Computed values

the RPA on the volume (on r2SCAN's orbitals) predicts that hexagonal delafossite ScCuO₂ has a V_RPA of 12.84 Å3/atom. Measurements on it find a volume of 12.78 Å³/atom (11 K, diffraction).

the RPA on the volume (on r2SCAN's orbitals) predicts that LiBaLaTeO6 (R3) has a V_RPA of 12.94 Å3/atom.